* Na2LiMnAs2 in Ibam: HSE theoretical band gap 0.00 eV
* A-type dysprosium(III) oxide: GW (G0W0@r2SCAN) (remark: 4f levels left out) theoretical band gap 6.38 eV; vs experimental value: Dy2O3 (Ia-3): band gap = 5.0 eV
* SbAsO4 in P2_1/m: HSE theoretical band gap 4.71 eV
* CaB6 (calcium boride) in Pm-3m: r2SCAN+D3(BJ) theoretical band gap 0.00 eV; vs experimental value: band gap = 1.15 eV (cubic hexaboride, single crystal, ARPES combined with RIXS and x-ray absorption)
* Ca7NiSc16Se32 in C2/m: r²SCAN theoretical band gap 0.60 eV
* ordered Mg0.5Zn0.5O in I-42d: r2SCAN+rVV10 theoretical band gap 2.53 eV; vs experimental value: Mg0.5Zn0.5O (alloy, P63mc): band gap = 4.5 eV (film)
* Zr3Ru2NiGa3 in P-62m: HSE theoretical band gap 0.00 eV
* Co4CuSe8 in F-43m, uniaxial [001] strain of +2.4%: PBEsol+DMFT theoretical band gap 0.00 eV
* ordered In0.25Ga0.75P in P3m1: HSEsol theoretical band gap 1.66 eV
* AgHF2 (silver hydrogen fluoride) in P6_3/mmc: HSE theoretical band gap 3.73 eV
* Ta5Mo2 in P-1: r²SCAN theoretical band gap 0.00 eV
* K2Cu2UTe4 in C2/m: HSE theoretical band gap 1.12 eV
* ordered AlP0.625Sb0.375 in Pm, +1.5% biaxial strain parallel to (010): HSE theoretical band gap 0.97 eV
* MoRuCo in P2_1/m: HSEsol theoretical band gap 0.00 eV
* PbBrF (lead bromofluoride) in P4/nmm: optB88-vdW theoretical band gap 2.56 eV
* K2TlUSe4 in P2/m: HSE theoretical band gap 1.21 eV